Computed values

r2SCAN shifted to the HSE06 gap run on MnGa2AlS6 (C2/c) finished: calculated onset above band gap = 0.13 eV, onset of direct absorption at 10 per μm = 2.31 eV, direct absorption at 589 nm = 8.5 per μm, efficiency of an ideal solar cell 0.5 μm thick by direct absorption = 26.2 %
r2SCAN+rVV10 run on ordered PtS0.75Se0.5Te0.75 (P3m1) finished: energy of formation = 0.02 eV per atom
DFT (r2SCAN) run on LaYInSn (Amm2) finished: electrons per atom (filled shells, Sn 5p) = 3.0, band centre from the Fermi level (filled shells, Sn 5p) = -2.16 eV
DFT-PBEsol run on AcRhH6 (R-3m), -2% isotropic strain within the (0001) plane finished: lowest optical phonon at the zone centre (negative if imaginary) = 92.68 cm⁻¹
r2SCAN+rVV10 run on Na2TlBiCl6 (R3) finished: hole mass (in the ab plane) = 1.7 m_e, hole mass (along c) = 2.5 m_e
r2SCAN+rVV10 run on strontium monocarbide (C2/m) finished: field gradient Vzz (Sr) = -4.90 ×10²¹ V/m², field gradient's asymmetry (Sr) = 0.92, quadrupole coupling size (Sr) = 36.2 MHz, highest NQR line (Sr) = 5.59 MHz, field gradient Vzz (C) = -6.38 ×10²¹ V/m², field gradient's asymmetry (C) = 0.03
r2SCAN+rVV10 run on Cu2HgSnTeSe3 (Cm) finished: field gradient Vzz (Cu) = -1.03 ×10²¹ V/m², field gradient's asymmetry (Cu) = 0.91, quadrupole coupling size (Cu) = 5.49 MHz, highest NQR line (Cu) = 3.10 MHz, field gradient Vzz (Sn) = -2.45 ×10²¹ V/m², field gradient's asymmetry (Sn) = 0.61
DFT (r2SCAN) run on MnCu4Al (Cmmm) finished: permittivity at 633 nm (ε1) = -5.9, permittivity at 633 nm (ε2) = 13
hybrid DFT (HSE06) run on TlIn2NpCl6 (C2/m) finished: calculated least direct gap = 2.91 eV
r2SCAN+U run on Mn4O7F (P1) finished: volume = 9.6 Å³ per atom
hybrid DFT (HSE06) run on NaPdPtO4 (Imma) finished: sizes of the largest moments within atomic spheres (Pd) = 0.56 μB, sizes of the largest moments within atomic spheres (O) = 0.16 μB
DFT (r2SCAN) run on ScZn2Al2 (I4/mmm) finished: elastic constant (C11) = 151 GPa, elastic constant (C12) = 64.6 GPa, elastic constant (C13) = 52.9 GPa, elastic constant (C33) = 182 GPa, elastic constant (C44) = 56.8 GPa, elastic constant (C66) = 65.5 GPa
DFT (r2SCAN) run on TiNbB2 (Amm2) finished: energy of formation = -0.88 eV per atom
DFT (r2SCAN) run on silver yttrium molybdate (P-1) finished: bulk over shear modulus = 2.13, longitudinal sound speed = 4.67 km/s, transverse sound speed = 2.51 km/s, mean sound speed = 2.80 km/s, Debye temperature = 353 K, minimum lattice thermal conductivity = 0.97 W/(m K)
r2SCAN + spin-orbit coupling run on CsVS2 (C2/c) finished: valence spin splitting = 0.00 meV, valence spin splitting coefficient α = 0.00 eV Å, conduction spin splitting = 0.00 meV, conduction spin splitting coefficient α = 0.00 eV Å
PBEsol on HSE06 bands + spin-orbit coupling run on zinc blende ZnTe, free carriers (electrons) finished: density of states mass of all valleys at 300 K = 0.12 m_e, effective density of states at 300 K = 0.10 ×10¹⁹ per cm³, modelled Seebeck coefficient at 1e18 per cm3 at 300 K = -200 μV/K, modelled highest power factor at 300 K = 8.7 μW/(cm K²), electronic permittivity = 7.50, static permittivity = 10.0
rVV10 run on Ba3Zr2S7 (P42/mnm) finished: lattice constant a = 7.159 Å, lattice constant c = 25.482 Å [lab value: a = 7.056, c = 25.371 Å (153 K, diffraction)]
DFT (r2SCAN) run on Ca2IrPt3Ga4 (P-4m2) finished: shear modulus = 33.4 GPa, Young's modulus = 91.7 GPa, Poisson ratio = 0.37, density = 10.2 g/cm³, hydrostatic bulk modulus = 121 GPa, universal anisotropy index = 0.24
MACE-MPA-0 (machine-learned potential) run on In2Hf2O7 (C2/m) finished: volume = 15.6 Å³ per atom
DFT (r2SCAN) run on ScNiSi2 (Cmcm) finished: elastic constant (C44) = 81.0 GPa, elastic constant (C55) = 81.4 GPa, elastic constant (C66) = 61.7 GPa
r2SCAN+U run on YCu3V4O12 (C2/m) finished: mean Bader basin volume (Y) = 11.6 Å³, mean Bader basin volume (Cu) = 9.6 Å³, mean Bader basin volume (V) = 6.8 Å³, mean Bader basin volume (O) = 10.6 Å³
r2SCAN+rVV10 run on yttrium oxychloride (R-3m) finished: mean Bader charge (Y) = 2.20 e, mean Bader charge (O) = -1.44 e, mean Bader charge (Cl) = -0.76 e
r2SCAN+rVV10 with HSE06 band edges run on cesium oxide (10-14) covered by boron suboxide (10-11) finished: valence offset (film less substrate) = -0.23 eV, conduction offset (film less substrate) = 0.31 eV
r2SCAN+rVV10 run on MnCr2Te6 (C2/m) finished: states at the Fermi level per eV per atom of its element (Mn 3d) = 0.14, states at the Fermi level per eV per atom of its element (Cr 3d) = 0.23, states at the Fermi level per eV per atom of its element (Te 5s) = 0.009, states at the Fermi level per eV per atom of its element (Te 5p) = 0.38
HSE12s run on SbAlTe3 (P21/m), (010) surface, 6.1 Å film finished: calculated smallest direct gap = 1.406 eV
hybrid DFT (HSE06) run on wurtzite ZnO (P63mc), N on O's site next to interstitial Li (remark: N_O–Li_i(+4) may not be converged) finished: net spin moment (charge +4) = 2 μB
DFT (r2SCAN) run on La3NiGa3Ge2 (P-62m) finished: field gradient Vzz (La) = 6.30 ×10²¹ V/m², field gradient's asymmetry (La) = 0.60, quadrupole coupling size (La) = 31.4 MHz, highest NQR line (La) = 6.47 MHz, field gradient Vzz (Ni) = 1.58 ×10²¹ V/m², field gradient's asymmetry (Ni) = 0.00
r2SCAN+rVV10 run on Tl2BaTe2 (R-3m), temperature: 300 finished: lattice thermal conductivity along c at 300 K by the Boltzmann equation in r2SCAN = 0.70 W/(m K)
r2SCAN+U run on chromium tantalate (P2/c) finished: sizes of spin moments (with spin-orbit coupling, Cr) = 2.44 μB
DFT-PBEsol run on Cs2GeClBr5 (I4mm) finished: lowest optical phonon at the zone centre (negative if imaginary) = 36.31 cm⁻¹
DFT (r2SCAN) run on La6TeO12 (R-3) finished: elastic constant (C11) = 202 GPa, elastic constant (C12) = 101 GPa, elastic constant (C13) = 85.7 GPa, elastic constant (C33) = 216 GPa, elastic constant (C44) = 54.0 GPa, elastic constant (C14) = -0.1 GPa
DFT (r2SCAN) run on Cs2Se2O7 (001) surface (P21) finished: surface ionization energy = 6.82 eV